Calculations on LiF (Fm-3m) (-0.5% biaxial strain in the (111) plane) with PET-OMat-S (machine-learned potential) yield a strain energy of 0.196 meV atom⁻¹ and an average in-plane stress (tensile positive) of -0.748 GPa.
Calculations on BeHg2S4Sn (I-42m, no. 121) with DFT-r2SCAN (remark: without LO-TO splitting) yield a highest optical phonon frequency at Γ of 485 cm⁻¹.
Calculations on a two-dimensional crystal of PtSe4Sn (C2/c, no. 15) (1-layer slab) with PBE+D3(BJ) yield an energy of cleavage of 0.4 J/m2.
Calculations on yttrium hafnate (Y2Hf2O7) (Cmmm, no. 65) with DFT-HSE06 yield a magnetic moment per atom of 0.0 μB/atom.
With r2SCAN+rVV10, we obtain for BaAuP (P63/mmc) a crystal density of 7.98 g/cm^3, a formation energy with respect to competing phases of -94 meV atom⁻¹, an E_coh of 4.23 eV/atom and a D(EF) of 0.08 per eV per atom.
Calculations on BeGeLi2 (R3m, no. 160) with DFT-PBEsol yield a crystal density of 2.89 g/cm^3 and a D(EF) of 0.05 per eV per atom.
With PW91, we obtain for CMoW (R3m, no. 160) a D(E) averaged from about 0.2 eV below to about 0.2 eV above EF of 0.507 states/eV per atom and an average Fermi velocity of 5.641 10⁵ m/s.
With DFT-HSE06, we obtain for O5TiW (Cc, no. 9) (under biaxial strain of +2.4% in the (100) plane) a calculated minimum direct band gap of 3.566 eV.
With a Pourbaix diagram (r2SCAN+rVV10, with tabulated energies of ions and oxides), we obtain for BiIrSe (Pca21, no. 29) a maximum percentage of non-O, non-H atoms lost to dissolution or gas evolution at pH 7 from −0.7 to 0.7 V of 33 %, a volume ratio of oxygen-containing solid products to the parent phase at its least stable potential between −0.7 and 0.7 V at pH 7 of 0.0 and a worst-case Pourbaix instability (pH = 7, E = −0.7 to 0.7 V) of 0.40 eV/atom.
As measured, unstrained Cu2O (cubic, Pn-3m) has a density of 6 g/cm³ (298 K). With DFT-PBEsol, we obtain for Cu2O (Pn-3m) (-0.5% biaxial strain in the (001) plane) a crystal density of 6.276 g/cm^3, an avg. NN distance rNN of 1.832 angstrom, a minimum distance from O to its nearest neighbors of 1.832 angstrom, a maximum first-shell bond length around oxygen of 1.832 angstrom and a lattice strain perpendicular to the (001) planes of 0.891 %.
With DFT-r2SCAN, we obtain for Fe7Mn2O17Sr4 (P1, no. 1) a largest local magnetic moment (spin contribution) of 4.260 μ_B.
Experiment gives BeF2 (amorphous) a refractive index of 1.275 (at 589 nm). With r2SCAN, of the electrons alone, at long wavelengths, we obtain for beryllium fluoride (BeF2) (I-43m, no. 217) a birefringence magnitude of 0.000 and a refractive index of 1.243.